DFT results

Sc2ZrNiCu2Al3 in Amm2 by r2SCAN meta-GGA → lattice parameter a 3.558 Å, lattice constant b 11.98 Å, unit-cell parameter c 6.859 Å, ρ_calc 5.087 g/cm3, ⟨dNN⟩ 2.590 Å, shortest Sc–neighbor distance in the first coordination shell 2.737 Å
Pd₃AgS₄ in P4₂/m by r2SCAN meta-GGA → lattice parameter a 6.663 Å, unit-cell parameter c 6.599 Å
stannite Cu2CdSnSe4 in I-42m by r2SCANh → lattice parameter a 5.850 Å, unit-cell parameter c 11.439 Å [expt.: a = 5.825, c = 11.389 Å (295 K, powder XRD)]
TaMnRh₆ in P4/mmm, Hf_{Ta}, substitution level 1/4 by r2SCAN meta-GGA → lattice parameter a 5.439 Å, unit-cell parameter c 3.841 Å, average bond length at the dopant site (12 nearest neighbors) 2.753 Å, relative change in volume per atom 0.513 %
K₂HfHF₅ in Amm2 by HSE06 hybrid DFT → lattice parameter a 3.365 Å, lattice constant b 11.18 Å, unit-cell parameter c 6.477 Å, ρ_calc 4.806 g/cm3, ⟨dNN⟩ 2.219 Å, longest F–neighbour distance in the first coordination sphere 2.607 Å
PbHgS2 in P3m1, at 2 GPa by r2SCAN meta-GGA → lattice parameter a 4.149 Å, unit-cell parameter c 7.822 Å, ρ_calc 6.722 g/cm3, ⟨dNN⟩ 2.600 Å
Cd2Hg3S2Te3 in Imm2 by r2SCAN meta-GGA → lattice parameter a 4.154 Å, lattice constant b 5.823 Å, unit-cell parameter c 21.15 Å, ρ_calc 8.269 g/cm3, ⟨dNN⟩ 2.825 Å, shortest Hg–neighbor distance in the first coordination shell 2.790 Å
Ti₂Zr₂O in P4/mmm, ε_biax = -0.8% in the (110) plane by r2SCAN meta-GGA → lattice parameter a 4.519 Å, unit-cell parameter c 4.049 Å, ρ_calc 5.909 g/cm3, ⟨dNN⟩ 2.320 Å, shortest Zr–neighbor distance in the first coordination shell 2.259 Å, longest Zr–neighbour distance in the first coordination sphere 2.259 Å